Computed values

Compound	Symmetry	Functional	Result	measured
beta-cesium sulphate	-	DFT (r2SCAN)	principal EFG component Vzz at the S site -0.40 ×10²¹ V/m²; electric field gradient asymmetry η at the sulfur nucleus 0.43; magnitude of the S quadrupole coupling constant 0.670 MHz; highest zero-field quadrupole resonance frequency of the S nuclei 0.345 MHz	field gradient asymmetry 0.4 (for S, give or take 0.1, by solid-state NMR), quadrupole coupling 0.813 MHz (for S, give or take 0.05, for ³³S, by solid-state NMR)
ScMn4Al8	I4/mmm	DFT (r2SCAN)	principal EFG component Vzz at the Sc site 0.55 ×10²¹ V/m²; electric field gradient asymmetry η at the scandium nucleus 0.00; magnitude of the Sc quadrupole coupling constant 2.94 MHz; highest zero-field quadrupole resonance frequency of the Sc nuclei 0.631 MHz; principal EFG component Vzz at the Mn site -3.27 ×10²¹ V/m²; electric field gradient asymmetry η at the manganese nucleus 0.00	-
CN5S5O3F	P-1	r2SCAN+rVV10	principal EFG component Vzz at the C site -2.48 ×10²¹ V/m²; electric field gradient asymmetry η at the carbon nucleus 0.85; principal EFG component Vzz at the F site 23.2 ×10²¹ V/m²; electric field gradient asymmetry η at the fluorine nucleus 0.07	-
K3Ce3SnSe8	R-3m	r2SCAN+rVV10	principal EFG component Vzz at the K site -1.37 ×10²¹ V/m²; electric field gradient asymmetry η at the potassium nucleus 0.15; magnitude of the K quadrupole coupling constant 1.99 MHz; highest zero-field quadrupole resonance frequency of the K nuclei 1.00 MHz; principal EFG component Vzz at the Sn site -1.53 ×10²¹ V/m²; electric field gradient asymmetry η at the tin nucleus 0.00	-
KMoO3(IO3)	P2_1/c	DFT (r2SCAN)	principal EFG component Vzz at the K site -1.09 ×10²¹ V/m²; electric field gradient asymmetry η at the potassium nucleus 0.91; magnitude of the K quadrupole coupling constant 1.58 MHz; highest zero-field quadrupole resonance frequency of the K nuclei 0.895 MHz; principal EFG component Vzz at the Mo site 6.54 ×10²¹ V/m²; electric field gradient asymmetry η at the molybdenum nucleus 0.27	-
Sr2TeS	P63/mmc	r2SCAN+rVV10	principal EFG component Vzz at the S site -1.15 ×10²¹ V/m²; electric field gradient asymmetry η at the sulfur nucleus 0.00; magnitude of the S quadrupole coupling constant 1.93 MHz; highest zero-field quadrupole resonance frequency of the S nuclei 0.964 MHz	-
TlSr2Cu2AmO7	Pmm2	r2SCAN+U	principal EFG component Vzz at the Cu site -8.27 ×10²¹ V/m²; electric field gradient asymmetry η at the copper nucleus 0.03; magnitude of the Cu quadrupole coupling constant 44.0 MHz; highest zero-field quadrupole resonance frequency of the Cu nuclei 22.0 MHz	-
C13H11Cl2NO2S	P-1	r2SCAN+rVV10	principal EFG component Vzz at the N site -9.73 ×10²¹ V/m²; electric field gradient asymmetry η at the nitrogen nucleus 0.32; magnitude of the N quadrupole coupling constant 4.81 MHz; highest zero-field quadrupole resonance frequency of the N nuclei 3.99 MHz; principal EFG component Vzz at the S site 4.22 ×10²¹ V/m²; electric field gradient asymmetry η at the sulfur nucleus 0.19	-
BaRhPdSb2	P4/nmm	DFT (r2SCAN)	principal EFG component Vzz at the Pd site -1.45 ×10²¹ V/m²; electric field gradient asymmetry η at the palladium nucleus 0.00; magnitude of the Pd quadrupole coupling constant 23.2 MHz; highest zero-field quadrupole resonance frequency of the Pd nuclei 6.95 MHz	-
C5H5BF4KNO	Pbcm	r2SCAN+rVV10	principal EFG component Vzz at the K site -1.24 ×10²¹ V/m²; electric field gradient asymmetry η at the potassium nucleus 0.48; magnitude of the K quadrupole coupling constant 1.80 MHz; highest zero-field quadrupole resonance frequency of the K nuclei 0.935 MHz; principal EFG component Vzz at the B site -1.41 ×10²¹ V/m²; electric field gradient asymmetry η at the boron nucleus 0.14	-
AcH(CN2)	P2_1/m	DFT (r2SCAN)	principal EFG component Vzz at the Ac site 19.4 ×10²¹ V/m²; electric field gradient asymmetry η at the actinium nucleus 0.03; principal EFG component Vzz at the C site -4.14 ×10²¹ V/m²; electric field gradient asymmetry η at the carbon nucleus 0.01; principal EFG component Vzz at the H site -0.25 ×10²¹ V/m²; electric field gradient asymmetry η at the hydrogen nucleus 0.60	-
Li4RhIrO6	C2	DFT (r2SCAN)	principal EFG component Vzz at the Rh site -2.73 ×10²¹ V/m²; electric field gradient asymmetry η at the rhodium nucleus 0.58	-